With r²SCAN, we obtain for NpGa2Ge (space group P4/mmm) a formation energy from the elements of -0.43 eV/atom. With GGA-PBEsol, we obtain for CsAu (cesium auride) (space group Pm-3m) (uniaxial strain ε = -2.4% along [001]) (remark: doubtful) an electron effective mass m* of 0.22 mₑ. In experiments on ZnO (wurtzite, P63mc) at ambient pressure, the bulk modulus is 144 GPa (single crystal, average computed from measured stiffnesses). With PET-OMAD-S (machine-learned potential), we obtain for ZnO (zinc oxide) (space group F-43m) (pressurized to 6 GPa) a bulk modulus B of 169 GPa. With GFN1-xTB (tight binding), we obtain for SnGeSi14 (space group P-42m) (uniaxial strain ε = -3% along [100]) a mean atomic volume of 22.4 A^3/atom. Experimentally, unstrained ZnSe (F-43m) has a volume of 22.76 Å³/atom (diffraction). Calculations on zinc-blende ZnSe (space group F-43m) (-1% biaxial strain in the (001) plane) with r²SCAN yield a mean atomic volume of 22.6 A^3/atom. With VASP (PBEsol), we obtain for a crystal of SnS with silver doping of 10^19.7 per cm³, thermally annealed at 350 °C following 500 °C growth at anion share 1 under hydrogen at 10^−4 bar (remark: hydrogen from H2 or its compound with the anion, whichever gives it the lower chemical potential; in holes, at the solubility limit) a log₁₀(doping limit/cm⁻³) of 19.80. Calculations on YGa2N3 (space group P-3m1) with LDA (remark: doubtful) yield a hole effective mass m_h* harmonically averaged over directions of 0.702 mₑ. Calculations on W3Mo (space group P4/mmm) with GGA-PBE yield a mean atomic volume of 15.9 A^3/atom. With r²SCAN+U, we obtain for Co2OF3 (space group Imma) a calculated smallest direct band-gap energy E_g,dir of 1.35 eV. Calculations on Ra3Pd2Hg4 (space group P-62m) with r²SCAN yield a D_calc of 10.07 g/cm³, a cohesive energy of 2.10 eV/atom and a D(E_F) of 0.51 per eV per atom. With r²SCAN, we obtain for zinc-blende ZnS ((001) in-plane biaxial strain of +2.4%, no out-of-plane cell relaxation) an energy relative to the unstrained structure of 11.46 meV/atom and an average in-plane stress (tensile positive) of 3.690 GPa. Calculations on In2Ge3Se2Cl2 (space group Cm) with r²SCAN+rVV10 yield a mean atomic volume of 27.0 A^3/atom.